Computed values

Mn3Al in I4/mmm by PBEsol+DMFT at 600 K with a fixed double counting, paramagnetic => paramagnet's gap by DMFT 0.0 eV, instantaneous local moment by DMFT 3.203 μB, lasting local moment by DMFT 2.84 μB
calcium germanide (Ca<sub>2</sub>Ge) in #62, (001) surface, Ca-terminated, with Ge beneath, from the bulk band edges by DFT-HSE06 => surface electron affinity 1.91 eV
Ta5VCr2 in I4/mmm by MACE-MPA-0 (machine-learned potential) => volume 16.0 Å³/atom
palladium platinum germanide (Pd<sub>2</sub>PtGe<sub>6</sub>) in #127, NM calculation by DFT-r2SCAN => density 8.85 g/cm³, cohesive energy 4.31 eV/atom, states at Fermi level 0.351 per eV per atom
Cmcm ScGe2(010) on Pnma CuSbS2(001) by r²SCAN+rVV10 (remark: this method failed a lab check: work of separation) => work of separation 1.41 J/m²
Cu(O<sub>2</sub>)F<sub>3</sub> in #10 by r²SCAN+rVV10 => bulk over shear modulus 1.70, longitudinal sound speed 4.42 km/s, transverse sound speed 2.53 km/s, mean sound speed 2.82 km/s, Debye temperature 366 K, minimum lattice thermal conductivity 1.0 W/(m K)
Cd<sub>4</sub>Te<sub>3</sub>Se in #25 by r²SCAN+rVV10 => field gradient Vzz (Se) 3.46 ×10²¹ V/m², field gradient's asymmetry (Se) 0.89
scandium ruthenium gold carbide (Sc<sub>2</sub>RuAuC) in #123 by DFT-r2SCAN => interband ε2 (0.5 eV) 61, interband ε2 (0.75 eV) 58, interband ε2 (1 eV) 36, interband ε2 (1.25 eV) 21, interband ε2 (1.5 eV) 15, interband ε2 (2 eV) 12
UFeGa intermetallic in #189 by DFT-r2SCAN => width of hyperbolic range 0.00 eV, mean interband ε2 from 800 to 2500 nm 47
CaScFe<sub>2</sub>Si<sub>2</sub>C in #8 by DFT-r2SCAN => quadrupole coupling size (Sc) 6.55 MHz, highest NQR line (Sc) 1.29 MHz, field gradient Vzz (C) -3.19 ×10²¹ V/m², field gradient's asymmetry (C) 0.43
gadolinium copper silicide (GdCuSi) in #194 by DFT-r2SCAN => absorption of a small sphere in water (400 to 700 nm) 23 μm²/μm³, absorption of a small sphere in water (700 to 1350 nm) 5.0 μm²/μm³
NaLiSO<sub>4</sub> in #82 by HSE06+BSE => binding energy of the lowest direct exciton 1.923 eV, refractive index at 589 nm with excitons 1.531; vs measured: NaLiSO4 (trigonal 3m, P31c): refractive index = 1.49 (in the basal plane)
Pd15Ga4Bi in P4/mmm by DFT-r2SCAN => mean interband ε2 from 800 to 2500 nm 37
delafossite CuInO<sub>2</sub>, [0001]–[1-100] shear strain: +2.4% by SevenNet-0 (machine-learned potential) (remark: without LO-TO splitting) => highest zone-center phonon frequency 642 cm-1; vs measured: unstrained CuInO2 (3-layer polytype, R-3m): highest zone-centre phonon = 678 cm⁻¹ (powder, Raman)
Sc<sub>4</sub>Sb<sub>3</sub>Te in #65, (010) surface by RPBE (remark: on the Sc2SbTe side of (010), nearest to Sc, at a higher saddle than the lowest, with the bond at 1.29 Å) => transition-state energy for splitting N2 in RPBE 2.19 eV
ScTi3Mo3 in R-3 by r²SCAN, from the Fermi surface => mean plasma frequency 2.96 eV
BaSrPdCu intermetallic in #160 by r²SCAN+rVV10 => shear modulus 9.2 GPa, Young's modulus 24.5 GPa, Poisson ratio 0.33, density 4.85 g/cm³, hydrostatic bulk modulus 21.9 GPa, universal anisotropy index 3.1
KVF6 in R-3 by DFT-r2SCAN => electron density of states mass 33 m_e, effective density of conduction states at 300 K 4.7e+21 per cm³, distance to the next conduction band 0.00 eV, hole mass 9.0 m_e, hole density of states mass 8.7 m_e, effective density of valence states at 300 K 6.5e+20 per cm³
ScZnGaAl in Pmmm by DFT-r2SCAN => colour CIELAB (L*) 82, colour CIELAB (a*) -1, colour CIELAB (b*) -3, colour CIELAB (C*) 3
barium palladium arsenide (Ba<sub>2</sub>Pd<sub>8</sub>As) in #38 by DFT-r2SCAN => nearest neighbours (Pd–As) 2.41 Å, nearest neighbours (Pd–Pd) 2.69 Å, nearest neighbours (Ba–Pd) 3.14 Å
AuAlSeS in #160 by DFT-r2SCAN => net magnetic moment 0.00 μB/atom
Ca2MoO5 in C2, electrons by HSE06 + SOC (remark: The electrons are so heavy that they may hop rather than move in bands, which the calculation assumes) => highest power factor over relaxation time (300 K) 9.8 ×10¹⁰ W/(m K² s), highest power factor over relaxation time (600 K) 11 ×10¹⁰ W/(m K² s), highest power factor over relaxation time (900 K) 10 ×10¹⁰ W/(m K² s)
Cs<sub>2</sub>K<sub>2</sub>AgAuSb<sub>2</sub> in #2 by HLE16 => mean electronic relative permittivity 5.394, long-wavelength refractive index (mean over directions) 2.323
Li<sub>2</sub>EuGeS<sub>4</sub> in #121, 600 K by DFT-r2SCAN => frequency below which heat is carried in 100 nm grains (50%) 57 cm-1, frequency below which heat is carried in 100 nm grains (90%) 201 cm-1
ScCuGa<sub>2</sub> intermetallic in #63 by PET-MAD-S 1.6 (machine-learned potential) => shear modulus (Hill average) 59.73 GPa, Young's modulus (Hill average) 148.9 GPa, Poisson's ratio (Hill average) 0.246, longitudinal speed of sound in a polycrystal 5.232 km/s, transverse speed of sound in a polycrystal 3.036 km/s, elastic Debye temperature 399.0 K
ε-GaTe by r²SCAN+rVV10 and r²SCAN (remark: signs depend on the cell's orientation) => piezoelectric strain coefficient (d22) 1.9 pC/N
thallium vanadium chloride (TlVCl<sub>3</sub>) in #194 by r²SCAN+U+rVV10 => field gradient Vzz (Cl) -4.85 ×10²¹ V/m², field gradient's asymmetry (Cl) 0.39, quadrupole coupling size (Cl) 9.58 MHz, highest NQR line (Cl) 4.91 MHz
Ca<sub>2</sub>Pt<sub>7</sub>Ga<sub>12</sub> intermetallic in #174 by DFT-r2SCAN (remark: metallic, and in good metals electrons carry most of the heat) => bulk over shear modulus 2.94, longitudinal sound speed 4.11 km/s, transverse sound speed 1.99 km/s, mean sound speed 2.23 km/s, Debye temperature 258 K, minimum lattice thermal conductivity 0.68 W/(m K)
indium vanadium selenide (InVSe<sub>2</sub>) in #8 by r²SCAN+rVV10 => nearest neighbours (V–Se) 2.48 Å, nearest neighbours (In–Se) 2.79 Å
P-3m1 Sb2Te(0001) on Pbca HfO2(010) by r²SCAN+rVV10 (remark: this method failed a lab check: work of separation) => work of separation 0.52 J/m²
BeCN<sub>2</sub> in #122, phosphorus dopant on a nitrogen site by r²SCAN with HSE06 band edges (remark: further charges may be stable) => unpaired electrons (charge +4) 0.00, unpaired electrons (charge +2) 0.00, unpaired electrons (charge +1) 1, unpaired electrons (charge 0) 0.00, unpaired electrons (charge -2) 0.00
CsNa2P in Pmmn by AM05 => lowest optical phonon at the zone centre (negative if imaginary) 41.37 cm⁻¹